DFT results

Formula; Symmetry; Case; Functional; Remark; Result; expt.
Al10Ca7; R-3m; -; DFT-r2SCAN; -; "hull distance 8 meV/atom; atomization energy per atom 3.29 eV per atom; DOS at the Fermi level 0.31 per eV per atom; band-structure Sommerfeld coefficient γ_band 12.2 mJ/(mol K²); ρ 2.20 g/cm³"; -
AgY3; Pnma; -; DFT-r2SCAN; -; "hull distance 33 meV/atom; atomization energy per atom 3.94 eV per atom; DOS at the Fermi level 0.64 per eV per atom; band-structure Sommerfeld coefficient γ_band 6.04 mJ/(mol K²); ρ 5.34 g/cm³"; -
C4HfMoNb2; C2/m; (010) face, d_slab = 4.7 Å; PBEsol+DMFT; -; coefficient of the T-linear term in the electronic heat capacity 18.624 mJ/(mol K²); -
Ruddlesden-Popper O4Sr2Ti; -; -; DFT-r2SCAN; -; "constant-volume heat capacity at 50 K 25.2 J/(mol K); constant-volume heat capacity at 100 K 68.6 J/(mol K); constant-volume heat capacity at 200 K 119.7 J/(mol K); constant-volume heat capacity at 298 K 143.5 J/(mol K); constant-volume heat capacity at 600 K 165.2 J/(mol K); constant-volume heat capacity at 1000 K 170.8 J/(mol K)"; heat capacity = 34.34 cal/(mol K) (298 K)
Mg4SSe3; Pmn2_1; -; r²SCAN+rVV10; -; "phonon entropy Sph(50 K) 28.0 J/(mol K); phonon entropy Sph(100 K) 80.8 J/(mol K); phonon entropy Sph(200 K) 175.2 J/(mol K); phonon entropy Sph(298 K) 244.0 J/(mol K); phonon entropy Sph(600 K) 376.0 J/(mol K); phonon entropy Sph(1000 K) 476.0 J/(mol K)"; -
Pt4SO3; I-42m; -; DFT-r2SCAN; -; "linear CTE α_avg (300 K) 4.655 ppm/°C; mode-averaged Grüneisen parameter at T = 300 K 1.055; constant-pressure heat capacity (Cp) at 300 K 160.64 J/(mol K); entropy at 298.15 K 190.72 J/(mol K)"; -
L12 Pd3V; -; uniaxially strained by +4.5% along [001], zero transverse strain; PBEsol+DMFT; doubtful: differences from other cells or methods may come from unequal k-meshes, smearings or other settings; coefficient of the T-linear term in the electronic heat capacity 80.08 mJ/(mol K²); -
Cu3Ni2Y; P6/mmm; -; DFT-r2SCAN; -; "hull distance 0.0 meV/atom; atomization energy per atom 4.43 eV per atom; DOS at the Fermi level 0.35 per eV per atom; band-structure Sommerfeld coefficient γ_band 5.04 mJ/(mol K²); ρ 7.91 g/cm³"; -
BCaO4Sc; Pnma; -; r²SCAN, harmonic, at constant volume; -; r2SCAN harmonic phonon heat capacity at 298 K 119.0 J/(mol K); -
RuSc6Te2; P-62m; -0.75% axial strain in the [1-100] direction; PBEsol+DMFT; -; coefficient of the T-linear term in the electronic heat capacity 26.307 mJ/(mol K²); -
VTe3; Cmcm; -; r²SCAN+rVV10; -; "hull distance 162 meV/atom; atomization energy per atom 3.36 eV per atom; DOS at the Fermi level 0.38 per eV per atom; band-structure Sommerfeld coefficient γ_band 3.60 mJ/(mol K²); ρ 7.14 g/cm³; formation energy per atom including spin-orbit coupling -0.247 eV per atom"; -
La2O7Si2; P2_1/c; -; DFT-r2SCAN; -; "phonon entropy Sph(50 K) 22 J/(mol K); phonon entropy Sph(100 K) 66 J/(mol K); phonon entropy Sph(200 K) 150 J/(mol K); phonon entropy Sph(298 K) 220 J/(mol K); phonon entropy Sph(600 K) 375 J/(mol K); phonon entropy Sph(1000 K) 506 J/(mol K)"; -
AlTa2Ti; P4/mmm; -; DFT-r2SCAN; -; "hull distance 72 meV/atom; atomization energy per atom 6.24 eV per atom; DOS at the Fermi level 1.01 per eV per atom; band-structure Sommerfeld coefficient γ_band 9.52 mJ/(mol K²); ρ 10.61 g/cm³; formation energy per atom including spin-orbit coupling -0.189 eV per atom"; -
Al2Co5V; R-3m; -; PBEsol+DMFT; -; coefficient of the T-linear term in the electronic heat capacity 123.60 mJ/(mol K²); -
AgIrSc2; Fm-3m; -; DFT-r2SCAN; -; "lowest Γ-point phonon frequency excluding acoustic modes (imaginary reported as negative) 91.25 1/cm; linear CTE α_avg (300 K) 10.78 ppm/°C; mode-averaged Grüneisen parameter at T = 300 K 1.923; constant-pressure heat capacity (Cp) at 300 K 98.08 J/(mol K); entropy at 298.15 K 148.80 J/(mol K)"; -
francisite-type BiCu3IO8Se2; -; -; r²SCAN+rVV10; -; "phonon entropy Sph(50 K) 46 J/(mol K); phonon entropy Sph(100 K) 129 J/(mol K); phonon entropy Sph(200 K) 270 J/(mol K); phonon entropy Sph(298 K) 380 J/(mol K); phonon entropy Sph(600 K) 609 J/(mol K); phonon entropy Sph(1000 K) 792 J/(mol K)"; -
RuTa6V; I4/mmm; -; PBEsol+DMFT; -; coefficient of the T-linear term in the electronic heat capacity 22.176 mJ/(mol K²); -
BaYbAsCl; R3m; -; r²SCAN+rVV10; -; "hull distance 110 meV/atom; atomization energy per atom 4.13 eV per atom; DOS at the Fermi level 0.70 per eV per atom; band-structure Sommerfeld coefficient γ_band 6.60 mJ/(mol K²); ρ 5.90 g/cm³; formation energy per atom including spin-orbit coupling -1.916 eV per atom"; -
cristobalite-like BO4P; -; P = 8 GPa; DFT-r2SCAN; -; "lowest Γ-point phonon frequency excluding acoustic modes (imaginary reported as negative) 281.6 1/cm; linear CTE α_avg (300 K) 5.282 ppm/°C; mode-averaged Grüneisen parameter at T = 300 K 0.617; constant-pressure heat capacity (Cp) at 300 K 74.82 J/(mol K); entropy at 298.15 K 56.010 J/(mol K)"; BO4P (I-4) at ambient pressure: linear thermal expansion coefficient = 9.4 10⁻⁶/K (powder, 298 to 1173 K, high-temperature X-ray diffraction)
In2Ir3V; P4/mmm; -; DFT-r2SCAN; -; "hull distance 138 meV/atom; atomization energy per atom 5.43 eV per atom; DOS at the Fermi level 0.52 per eV per atom; band-structure Sommerfeld coefficient γ_band 7.38 mJ/(mol K²); ρ 15.03 g/cm³; formation energy per atom including spin-orbit coupling -0.280 eV per atom"; -
ScTiAg; Cmcm; -; DFT-r2SCAN; -; "hull distance 105 meV/atom; atomization energy per atom 3.93 eV per atom; DOS at the Fermi level 0.80 per eV per atom; band-structure Sommerfeld coefficient γ_band 5.67 mJ/(mol K²); ρ 5.85 g/cm³"; -
Cu3Sn with 1/10 substitution of Sn atoms by Zn; -; -; DFT-r2SCAN; -; "(V_compound − V_elements)/V_elements -8.74 %; formation energy (E_form) -0.00517 eV/atom; ΔE vs. competing phases 0.024 eV/atom"; -
Ca4O6Rh; R-3c; -; DFT-r2SCAN; -; "constant-volume heat capacity at 50 K 25 J/(mol K); constant-volume heat capacity at 100 K 91 J/(mol K); constant-volume heat capacity at 200 K 184 J/(mol K); constant-volume heat capacity at 298 K 224 J/(mol K); constant-volume heat capacity at 600 K 260 J/(mol K); constant-volume heat capacity at 1000 K 270 J/(mol K)"; -
In; P6_3/mmc; -; DFT-r2SCAN; -; "atomization energy per atom 2.39 eV per atom; DOS at the Fermi level 0.39 per eV per atom; band-structure Sommerfeld coefficient γ_band 0.92 mJ/(mol K²); ρ 7.25 g/cm³"; "In (I4/mmm): cohesive energy = 58 kcal/mol (298 K), Sommerfeld coefficient = 1.672 mJ/(mol K²); In (distorted fcc, I4/mmm): density = 7.3 g/cm³"